Calculated properties

DFT (r2SCAN) predicts that Sr2SmSbO6 (P21/c) has a m_e* (DOS) of 0.54 m₀, an effective density of states for electrons at T = 300 K of 9.8e+18 per cm³, an energy separation between the two lowest conduction bands of 0.01 eV, a m_h* of 6.8 m₀, a density of states effective mass of holes of 11 m₀ and an effective density of states at the valence band edge at 300 K of 9.6e+20 per cm³.
DFT (PBEsol) predicts that Fe3Pd3Mn2 (Pmmm) (remark: not the ground state) has an average DOS within approximately ±0.2 eV of the Fermi level of 1.049 states/eV per atom, a spin polarisation in the vicinity of the Fermi level of -51.73 % and a max. atomic spin moment m_s of 3.474 Bohr magnetons.
DFT (r2SCAN) gives CeMgPdGe2 (I-4m2, no. 119) a mean atomic volume of 19.8 Å³ per atom.
r²SCAN+rVV10 with HSE06 band edges gives the point defect Se(i) in Ga2TeSe2 (I4_1md, no. 109) (remark: further charges may be stable) an E(+1/0) - E_VBM of 0.23 eV, an E_CBM - E(+1/0) of 2.29 eV, an E(0/-2) - E_VBM of 2.11 eV and an E_CBM - E(0/-2) of 0.41 eV.
DFT (r2SCAN) predicts that Y2IrAg (Fm-3m) has an interband part of Im ε(ω) at a photon energy of 3 eV of 9.3 and an interband part of Im ε(ω) at a photon energy of 5 eV of 15.
r²SCAN+rVV10 gives NaLiTcBr6 (P-31c) a formation enthalpy of -1.10 eV/atom.
r²SCAN+U predicts that KMo2(P2O7)2 (P-1, no. 2) has a mean atomic volume of 13.5 Å³ per atom.
DFT (r2SCAN) gives MgHf3Pd4 (P4/mmm, no. 123) a C11 of 198 GPa, a C12 of 100 GPa, a C13 of 128 GPa, a C33 of 162 GPa, a C44 of 45.9 GPa and a C66 of 22.9 GPa.
r²SCAN+rVV10 with HSE06 band edges predicts that As on O's site in Sr4As2O (I4/mmm) (in the growth that favours it most) (remark: further charges may be stable) has a defect formation energy ΔH_D,q (q = +1, E_F = E_V) of 2.27 eV and a defect formation energy ΔH_D,q (q = -1, E_F = E_V) of 4.58 eV.
SevenNet-0 (machine-learned potential) gives CsUF6 (R-3, no. 148) a mean atomic volume of 20.9 Å³ per atom. Measurements on CsUF6 (R-3) find a volume of 19.58 Å³/atom (diffraction).
DFT (r2SCAN) gives Se 3d in Cd8Te7Se (F-43m, no. 216) (reference: 2H-NbSe2, in space group 194) a binding energy relative to the valence band maximum of 53.49 eV, a chemical shift of the core level of 0.39 eV, an initial-state shift of -0.12 eV and a relaxation contribution to the binding energy shift of 0.51 eV.
DFT (r2SCAN) gives TlUO2(HSeO3)(SeO3) (P2_1/c, no. 14) an energy above hull (E_hull) of 0.0 meV/atom, a cohesive energy (E_coh) of 4.55 eV/atom, a density ρ of 5.63 g/cm^3 and an energy of formation including the spin-orbit interaction of -1.642 eV/atom.